DFT results

[r2SCAN] Fe1 P1 W1 (space group No. 11): states at the Fermi level = 0.64 per eV per atom
[r2SCAN] Ba3 Sn2 Zn4 (space group No. 12): nearest neighbours (Zn–Zn) = 2.63 Å, nearest neighbours (Zn–Sn) = 2.72 Å, nearest neighbours (Ba–Zn) = 3.59 Å
[r2SCAN] Al5 Cu2 Ni1 Rh2 (space group No. 8): density of states within about 0.2 eV of the Fermi level = 0.377 states/eV per atom
[r2SCAN + SOC] Ba1 Ca2 Mo2 O12 Sr3 (space group No. 160), conduction electrons: Seebeck coefficient at 900 K (doping 1e+18 per cm³) = -756 μV/K, Seebeck coefficient at 900 K (doping 1e+19 per cm³) = -557 μV/K, Seebeck coefficient at 900 K (doping 1e+20 per cm³) = -360 μV/K, Seebeck coefficient at 900 K (doping 1e+21 per cm³) = -167 μV/K
[r2SCAN+U] TiO (space group P-62m): mean linear thermal expansion (100 K) = 2.5 ppm/K, mean linear thermal expansion (200 K) = 6.6 ppm/K, mean linear thermal expansion (300 K) = 8.9 ppm/K, mean linear thermal expansion (400 K) = 10.0 ppm/K, mean linear thermal expansion (500 K) = 10.6 ppm/K, mean linear thermal expansion (700 K) = 11.3 ppm/K [observed: TiO (phase not stated): linear thermal expansion coefficient = 9.06 10⁻⁶/K (298 to 773 K)]
[r2SCAN+rVV10] Te3 Y2 (space group No. 2): energy above hull = 11 meV/atom, cohesive energy = 4.91 eV/atom, density = 5.32 g/cm³, formation energy with spin-orbit coupling = -1.665 eV/atom
[a hybrid's calculation of manganese's light (HSE06 ΔSCF on r2SCAN+U's structure, scaled to measurement)] Ag1 As1 Ca1 O4 (space group No. 63): energy of Mn²⁺'s emission = 2.21 eV
[r2SCAN + SOC] Au1 Ca2 N1 (space group No. 63), hole carriers (remark: The undoped crystal's own electrons and holes change the coefficient by 10 μV/K or more up to 10²⁰ per cm³ at 300 K, up to 10²⁰ at 600 K and up to 10²¹ at 900 K, and the second set's often at heavier doping and lower temperature too. Those values, of which some even have their sign reversed, hang on the overlap, and on giving electrons and holes the same relaxation time. r2SCAN can close a real gap. HSE06 gives these bands no gap): Seebeck coefficient at 300 K (doping 1e+18 per cm³) = 23 μV/K, Seebeck coefficient at 300 K (doping 1e+19 per cm³) = 27 μV/K, Seebeck coefficient at 300 K (doping 1e+20 per cm³) = 53 μV/K, Seebeck coefficient at 300 K (doping 1e+21 per cm³) = 16 μV/K
[r2SCAN shifted to the HSE06 gap + SOC] Ag1 Bi3 O10 P2 (space group No. 1): refractive index at long wavelengths = 2.06, electronic permittivity = 4.25, refractive index at 589 nm = 2.13, birefringence at long wavelengths = 0.065, birefringence at 589 nm = 0.080, Abbe number = 22
[r2SCAN] Cs2CmNb2O7 (space group Cmcm): energy of formation = -2.81 eV per atom
[r2SCAN] CdV2O6 (space group C2/m): hole mass (at 5° from [10−1]) = 3.3 m_e, hole mass (along b) = 4.2 m_e, hole mass (at 24° from [101]) = 6.6 m_e
[r2SCAN] GaAl3O6 (space group R3): density = 4.67 g/cm³, energy above competing phases = 10 meV/atom, cohesive energy = 6.05 eV/atom
[HLE17] Y2O2BrI (space group P4mm), +2.25% shear strain between [110] and [001]: calculated band gap = 4.15 eV
[LDA] Be1 Hg1 Mg1 S3 (space group No. 156): mean electron mass = 0.19 electron masses
[r2SCAN] VNi2Ir (space group I-4m2): resistivity times mean free path along worst axis = 12.9 ×10⁻¹⁶ Ω m²
[WC] NaLaHfSnO6 (space group R3): mean electron mass = 0.56 electron masses